Computed values

With r2SCAN, we obtain for Ca2HfS4 in Pbam a bulk elastic modulus of 64 GPa.
With r2SCAN, we obtain for Co4PdAl5 in P4/mmm a bulk elastic modulus of 176 GPa.
Calculations on Ca2As3 in P2/c with r2SCAN yield a bulk elastic modulus of 46 GPa.
With r2SCAN, we obtain for NbNiSi2 in P4/nmm a bulk elastic modulus of 184 GPa.
With r2SCAN, we obtain for HfFeIr4Zn2 in P4/mmm a bulk elastic modulus of 239 GPa.
Calculations on Zr2Al5Si in P21/m with r2SCAN yield a bulk elastic modulus of 114 GPa.
With r2SCAN, we obtain for Hf2Mn3Ir in R-3m a bulk elastic modulus of 139 GPa.
With PET-OMAD-S (machine-learned potential), we obtain for TaNi2In in Fm-3m a bulk elastic modulus of 185 GPa.
With HSE06, we obtain for ZrAgSn in F-43m a bulk elastic modulus of 103 GPa.
Calculations on FrCs3Cl4 in Cmmm with HSEsol yield a bulk elastic modulus of 15 GPa.
Calculations on Ga2GeTe in I-42d with PBEsol yield a bulk elastic modulus of 52 GPa.
With r2SCAN, we obtain for CoNiSi in Pnma a bulk elastic modulus of 210 GPa.
Calculations on AgGa7 in Fm-3m with r2SCAN yield a bulk elastic modulus of 65 GPa.
With PBE, we obtain for L12 ScAl3 a bulk elastic modulus of 87 GPa. In the lab, it shows a bulk modulus of 91.5 GPa (L12 ordered cubic, 298 K).
Calculations on ZrCuAl in Imma with r2SCAN yield a bulk elastic modulus of 127 GPa.
With r2SCAN, we obtain for Fe4Pt in R-3m a bulk elastic modulus of 189 GPa.
Calculations on Mg3HgS3Te in Pmm2 with PBEsol yield a bulk elastic modulus of 51 GPa.
With r2SCAN, we obtain for Zn2CrSe3 in Imm2 a bulk elastic modulus of 61 GPa.
Calculations on Zr3Ag2Zn4 in P-3m1 with r2SCAN yield a bulk elastic modulus of 112 GPa.
Calculations on hexagonal ZnIn2S4 in P63mc with r²SCAN+rVV10 yield a bulk elastic modulus of 52 GPa.
Calculations on La2Zn2O5 in Pnma with r²SCAN+rVV10 yield a bulk elastic modulus of 124 GPa.
Calculations on Ba2PdAuBi2 in P-6m2 with r²SCAN+rVV10 yield a bulk elastic modulus of 49 GPa.
With MACE-MPA-0 (machine-learned potential), we obtain for Ta2W3Mo4 in P-3m1 a bulk elastic modulus of 335 GPa.
Calculations on ScZr4S8 in R-3m with r2SCAN yield a bulk elastic modulus of 66 GPa.